{"formula": "magnesium manganese sulfide MgMn2S4", "sg": "P2/m, #10", "xc": "DFT-HSE06", "computed band gap [eV]": 1.16}
{"formula": "alpha-Ti", "sg": "P63/mmc, #194", "experiment": "C33 = 181 GPa (hcp alpha, single crystal, ultrasonic), C44 = 46.5 GPa (experimental value quoted from Landolt-Börnstein), C66 = 35.2 GPa (hexagonal, single crystal, 298 K)", "xc": "r2SCAN+rVV10", "elastic constant C33 [GPa]": 201, "elastic constant C44 [GPa]": 52.6, "elastic constant C66 [GPa]": 51.8}
{"formula": "cubic MgTe2(100)/hexagonal CdS(11-20) interface", "xc": "r2SCAN+rVV10", "work of separation [J/m²]": 0.94, "shortest distance across [Å]": 2.57, "interface dipole [eV]": -0.12}
{"formula": "RbMgUBr6", "sg": "P-31c", "xc": "r2SCAN+U", "site moments (U) [μB]": 2.79}
{"formula": "CaAgPdF6", "sg": "C2/c", "xc": "r2SCAN shifted to the HSE06 gap", "computed onset above band gap [eV]": 0.03, "onset of direct absorption at 10 per μm [eV]": 2.08, "direct absorption at 589 nm [per μm]": 11, "efficiency of an ideal solar cell 0.5 μm thick by direct absorption [%]": 25.7}
{"formula": "ordered Mg0.5Zn0.5Se", "sg": "P-4m2, #115", "xc": "r2SCAN and r2SCAN+rVV10", "refractive indices for light polarised (across c)": 2.293, "refractive indices for light polarised (along c)": 2.262}
{"formula": "intermetallic Y2Rh3PtGa4", "sg": "P-4m2, #115", "xc": "DFT-r2SCAN", "field gradient Vzz (Y) [×10²¹ V/m²]": 2.28, "field gradient's asymmetry (Y)": 0.11}
{"formula": "radium magnesium molybdenum oxide Ra2MgMoO6", "sg": "Fm-3m, #225", "xc": "r2SCAN with spin–orbit coupling", "r2SCAN gap with the coupling [eV]": 2.49}
{"formula": "Y5W2O12", "sg": "C2/m", "xc": "DFT-HSE06", "electronic permittivity": 4.42, "refractive index": 2.10, "birefringence": 0.341, "reflectance below the gap": 0.126, "electronic polarisability [Å³ per formula unit]": 32.0}
{"formula": "intermetallic La2Mg4CoRh", "sg": "Amm2, #38", "xc": "DFT-r2SCAN", "mean Bader charge (La) [e]": 1.06, "mean Bader charge (Mg) [e]": 0.98, "mean Bader charge (Co) [e]": -2.78, "mean Bader charge (Rh) [e]": -3.26}
{"formula": "Si2GeSn", "sg": "P2/m", "case": "+1.5% biaxial strain in the (010) plane, other dimensions held", "xc": "DFT-r2SCAN", "energy relative to the unstrained cell [meV/atom]": 5.442, "mean in-plane stress, positive in tension [GPa]": 2.457}
{"formula": "Cu2HgGeTe3S(100) slab", "sg": "Cm, #8", "case": "top layer half a layer of Hg, then 3 Te and, on the other side, top layer half a layer of Hg, then Cu2Ge", "xc": "r2SCAN+rVV10", "mean surface energy [J/m²]": 0.53, "mean tensile surface stress averaged over directions [N/m]": 0.6}
{"formula": "C26H18Cl6N2O2", "sg": "P-1", "xc": "r2SCAN+rVV10", "formation energy [eV/atom]": -0.10}
{"formula": "lanthanum platinum oxide LaPt2O4", "sg": "I41/a, #88", "xc": "DFT-r2SCAN", "bulk modulus [GPa]": 161}
{"formula": "rubidium copper gallium bromide RbCuGa2Br8", "sg": "P-3, #147", "xc": "DFT-HSE06", "computed band gap [eV]": 3.12}
{"formula": "yttrium ruthenium platinum silicide Y2RuPt3Si4", "sg": "P-4m2, #115", "xc": "DFT-r2SCAN", "volume [Å³/atom]": 16.9}
{"formula": "intermetallic Ti2MnPt", "sg": "P4/mmm, #123", "xc": "DFT-r2SCAN", "field gradient Vzz (Ti) [×10²¹ V/m²]": 0.76, "field gradient's asymmetry (Ti)": 0.00, "quadrupole coupling size (Ti) [MHz]": 4.56, "highest NQR line (Ti) [MHz]": 0.977, "field gradient Vzz (Mn) [×10²¹ V/m²]": 1.50, "field gradient's asymmetry (Mn)": 0.00}
{"formula": "HfTiSe2Te2", "sg": "C2/m", "case": "on the lattice of HfSnSe2Te2", "xc": "DFT-HSE06", "remark": "doubtful: the average over energy may be far from the value at the Fermi level itself, and can even change the other way", "density of states within about 0.2 eV of the Fermi level [states/eV per atom]": 0.070}
{"formula": "silver copper sulfide Ag3CuS2", "sg": "I41/a, #88", "case": "conduction-band electrons", "xc": "r2SCAN with spin–orbit coupling", "Seebeck coefficient at 300 K (doping 1e+18 per cm³) [μV/K]": -454, "Seebeck coefficient at 300 K (doping 1e+19 per cm³) [μV/K]": -271, "Seebeck coefficient at 300 K (doping 1e+20 per cm³) [μV/K]": -137, "Seebeck coefficient at 300 K (doping 1e+21 per cm³) [μV/K]": -32}
{"formula": "Zn3Ga", "sg": "I4/mmm", "xc": "DFT-r2SCAN", "interband ε2 (3 eV)": 9.8, "interband ε2 (5 eV)": 1.5}
{"formula": "potassium cerium copper chloride K2CeCuCl8", "sg": "P-1, #2", "xc": "DFT-HSE06", "computed least direct gap [eV]": 2.49}
{"formula": "calcium magnesium tin oxide CaMgSn2O6", "sg": "Pmn21, #31", "xc": "rigid-ion Morse (force field)", "remark": "without LO-TO splitting", "highest zone-center phonon frequency [cm-1]": 822}
{"formula": "intermetallic Y5Fe2Bi", "sg": "I4/mcm, #140", "xc": "DFT-r2SCAN", "shear modulus [GPa]": 31.7, "Young's modulus [GPa]": 79.6, "Poisson ratio": 0.26, "density [g/cm³]": 5.99, "hydrostatic bulk modulus [GPa]": 53.4, "universal anisotropy index": 0.42}
{"formula": "FeB-type ZrGe(110)/tetragonal CuBSe2(101) interface", "xc": "r2SCAN+rVV10", "remark": "this method failed a lab check: work of separation", "work of separation [J/m²]": 1.48}